First-principles data

Task: estimate the r²SCAN result for Ti2CaBaO6 (R3).
Answer: mass density 4.99 g cm⁻³, formation energy ΔEcp relative to the most competing phases 44 meV atom⁻¹ and atomization energy per atom 6.44 eV atom⁻¹

Task: estimate the RPBE result for ordered Sn0.5Si0.5O2 (I-4).
Answer: calculated band gap 3.49 eV

Task: estimate the r2SCAN result for sodium-doped SnSe with a dopant concentration of 10^20.03 cm⁻³, grown at 400 °C and anion share 1 (remark: in holes, at the solubility limit).
Answer: log10 of the doping limit per cubic centimeter 20.19

Q: What does HSE06 give for SnLiN (P6_3mc)?
A: The calculated minimum direct band gap is 2.08 eV.

Q: What does an independent-particle absorption spectrum (r2SCAN+rVV10, shifted to HSE06's gap) give for TiSrCl6 (R-3)?
A: The birefringence at a wavelength of 589 nm is 0.004, the RI at 589 nm is 2.07 and the calculated blueshift of the optical absorption onset from the electronic band gap is 0.03 eV.

Task: estimate the r2SCAN+rVV10 result for Bi2GeTe4 (R-3m).
Answer: frequency of the lowest Γ-point optical mode 31 cm⁻¹, highest Γ-point phonon frequency including LO–TO splitting 156 cm⁻¹ and mean wavenumber of the polar vibrational modes 41 cm⁻¹

Q: What does r²SCAN give for BiMgTl (P4/nmm) (with the lattice vectors of KMgBi)?
A: The nearest-neighbor distance averaged over all atoms is 3.237 Å and the avg. NN distance at the Tl site (9 neighbors) is 3.735 Å.

Q: What does r²SCAN give for SnCoTh (P-62m)?
A: The ρ(300 K) is 64.7 uOhm cm.

Q: What does PBE give for SrZnSi2O6 (C2/c)?
A: The net spin moment is 0.00 μ_B/atom.

Q: What does MACE-MPA-0 (machine-learned potential) give for Nb substituting for Zr (site 2 of 2) in HfZr3O8 (P-4m2) (1 in 12)?
A: The energy of substitution is 2.05 eV.

Task: estimate the r2SCAN+U result for CoLi3F5 (P2_1).
Answer: mean atomic volume 9.2 Å³/atom

Task: estimate the r²SCAN result for Mo5La2O2N7 (P4/mmm).
Answer: bulk modulus K 257 GPa

Task: estimate the PBEsol result for GaCaGeH (P3m1).
Answer: mean atomic volume 17.0 Å³/atom
Experiment gives it a volume of 17.90 Å³/atom (diffraction).

Task: estimate the WC result for NbTiN2 (P-6m2).
Answer: DOS within ~0.2 eV of EF 0.616 states/eV per atom and ⟨vF⟩ 2.436 10⁵ m/s

Q: What does r²SCAN give for HgAgNa4F8 (Cmmm)?
A: The mass density is 4.61 g cm⁻³, the formation energy ΔEcp relative to the most competing phases is 64 meV atom⁻¹ and the atomization energy per atom is 3.31 eV atom⁻¹.

Task: estimate the PBEsol result for B1 calcium sulfide.
Answer: G_Hill 42.14 GPa, Young's modulus (Voigt–Reuss–Hill average) 103.0 GPa, C11 139.2 GPa, C12 23.13 GPa and C44 33.95 GPa

Q: What does r²SCAN give for Bi2(IO3)3(IO4) (P212121)?
A: The net spin moment is 0.00 μ_B/atom.

Task: estimate the r2SCAN+rVV10 with independent particles and HSE06's gap, where absorption reaches 1 per μm result for WOBr4 (I4).
Answer: absorption onset (α = 1 μm⁻¹) 1.81 eV

Q: What does r2SCAN+rVV10 give for K2MnPdI6 (P21/c)?
A: The maximum local magnetic moment is 4.43 Bohr magnetons, the magnetization is 0.00 T and the energetic preference for ferromagnetism over the lowest-lying alternative ordering is -12 meV per magnetic atom.

Task: estimate the r²SCAN result for AuMgSb (F-43m).
Answer: enthalpy of formation -0.48 eV atom⁻¹

Task: estimate the r2SCAN+D3(BJ) result for a sheet of manganese disulfide (P-1) (1L nanosheet).
Answer: cleavage energy 0.40 J/m^2

Task: estimate the r²SCAN result for Ga2La (P6/mmm).
Answer: ρel-ph (T = 300 K, lowest-resistivity direction) 44.20 uOhm cm, ratio of the largest to the smallest principal resistivity 2.09, r2SCAN electron-phonon resistivity at 77 K in the Ziman approximation 11.32 uOhm cm, r2SCAN phonon-limited TCR at 300 K 0.34 % per K, r2SCAN Drude scattering time τ at 300 K 6.2 fs and intraband plasma energy at the r2SCAN level 3.84 eV

Q: What does r²SCAN give for NbZr2C3 (P-3m1)?
A: The mass density is 6.95 g cm⁻³, the formation energy ΔEcp relative to the most competing phases is 4 meV atom⁻¹, the atomization energy per atom is 7.67 eV atom⁻¹ and the N(EF) is 0.26 per eV per atom.

Q: What does r²SCAN give for MgAgF5 (C2/c)?
A: The net spin moment is 0.00 μ_B/atom.

Q: What does PBE give for vacancy-ordered double perovskite rubidium hexabromotellurate (Fm-3m)?
A: The mean atomic volume is 37.9 Å³/atom.

Task: estimate the r²SCAN result for Mg2Ca3Si2B12 (I4/mmm).
Answer: mass density 2.43 g cm⁻³, formation energy ΔEcp relative to the most competing phases 21 meV atom⁻¹, atomization energy per atom 5.34 eV atom⁻¹ and N(EF) 0.13 per eV per atom

Q: What does r²SCAN give for nickel monoaluminide (P-6m2) (with the lattice vectors of TiAl)?
A: The (ρλ)_avg over directions is 11.76 10⁻¹⁶ Ω m², the resistivity–mean free path product in the basal plane is 14.34 10⁻¹⁶ Ω m² and the out-of-plane (c-axis) ρλ product is 8.639 10⁻¹⁶ Ω m².

Task: estimate the GW (G₀W₀@PBE) result for zinc blende gallium phosphide (F-43m) (pressurized to 2 GPa).
Answer: calculated band gap 2.13 eV
Measurements on GaP (cubic, F-43m) at ambient pressure find a band gap of 2.26 eV (300 K).

Task: estimate the r2SCAN+rVV10, averaged at 300 K result for hexagonal GaTe (P63/mmc).
Answer: average hole effective mass 0.30 m0
In the lab, GaTe (monoclinic, C2/m) shows a hole mass of 1.34 m_e.

Task: estimate the PET-MAD-S 1.6 (machine-learned potential) result for Al2WTi (P4/mmm).
Answer: softest optical mode frequency at q = 0 (negative if unstable) 132.0 cm⁻¹

Q: What does r²SCAN give for tetragonal YNbO4 (I41/a)?
A: The enthalpy of formation is -3.46 eV atom⁻¹.

Task: estimate the r²SCAN result for CuSiP2 (I-42d).
Answer: mean atomic volume 17.7 Å³/atom